DFT results

FeNiTe2 in P-3m1, (11-20) surface, 7.8 Å film / MACE-MPA-0 (machine-learned potential) / specific surface energy 0.33 J/m²
Na5Sm2NbO8 in C2/m / HSE (remark: 4f levels left out) / calculated direct band gap 5.37 eV
Ir7Mg4Ge6 in Im-3m, #229 / a learned potential, quasi-harmonic to first order, on a structure that the potential relaxed and DFT didn't / direction-averaged linear CTE at 300 K (MLIP) 9.3 ×10⁻⁶ K⁻¹ / average linear CTE (300–1000 K, MLIP) 9.7 ×10⁻⁶ K⁻¹ / thermodynamic Grüneisen parameter at 300 K computed with a machine-learned interatomic potential 1.93 / thermal pressure coefficient at 300 K from a machine-learning potential 4.86 MPa/K / αa(300 K) from a machine-learned interatomic potential 9.3 ×10⁻⁶ K⁻¹ / MLIP-predicted axial thermal expansion coefficient αb at 300 K 9.3 ×10⁻⁶ K⁻¹
B2NP in Cm, #8 / PET-OMat-S+D3(BJ) (machine-learned potential) / cell volume per atom 9.5 Å³ per atom
InMnCl3 in R-3, #148 / r2SCAN with spin-orbit coupling, self-consistent / magnetic anisotropy constant K (r²SCAN, self-consistent) -0.14 MJ/m³ / self-consistent r2SCAN magnetic anisotropy energy per magnetic atom -0.121 meV
ZnLaPO in P4/nmm, #129 / HSE / calculated E_gap 1.43 eV [lab value: band gap 1.5 eV (approximate)]
hexagonal delafossite ScCuO2 / r²SCAN / high-frequency dielectric constant 5.50 / lowest zone-center optical phonon frequency 52 cm-1 / maximum zone-center phonon frequency with LO-TO splitting 747 cm-1 / mean infrared-active phonon frequency 310 cm-1
wurtzite ZnS, uniaxial strain ∥ [0001]: -1% / HSE06@PBE / calculated direct band gap 3.554 eV [lab value: unstrained ZnS (2H, P63mc): band gap 3.91 eV (2 K, gap at Gamma)]
AgY in Pm-3m, #221 / PET-OMAD-S (machine-learned potential) / arithmetic mean of the Voigt and Reuss shear moduli 27.64 GPa / VRH-averaged elastic modulus E 73.00 GPa / C11 92.88 GPa / C12 55.19 GPa / C44 35.73 GPa / Poisson's ratio (Voigt–Reuss–Hill average) 0.320 [lab value: C11 102.4 GPa (300 K, experiment quoted from Morris et al. 2004), C12 54 GPa (300 K, experiment quoted from Morris et al. 2004), C44 37.2 GPa (300 K, experiment quoted from Morris et al. 2004)]
ZnNaAs in P-6m2, #187 / r²SCAN / decomposition energy ΔEd (compound minus competing phases) 38 meV atom⁻¹
perovskite CaCsF3 / r²SCAN / wavenumber of the strongest IR band 369 cm-1 / IR intensity of the strongest mode 658 km/mol per formula unit / total IR intensity per unit volume 12.95 km/mol per Å³ / ratio of strongest-line to total infrared intensity (I_max/I_tot) 55 % / ω_max(Γ) without LO-TO splitting 369 cm-1
Ti2BaOTe2 in P4/mmm, #123 / r²SCAN / cell volume per atom 23.5 Å³ per atom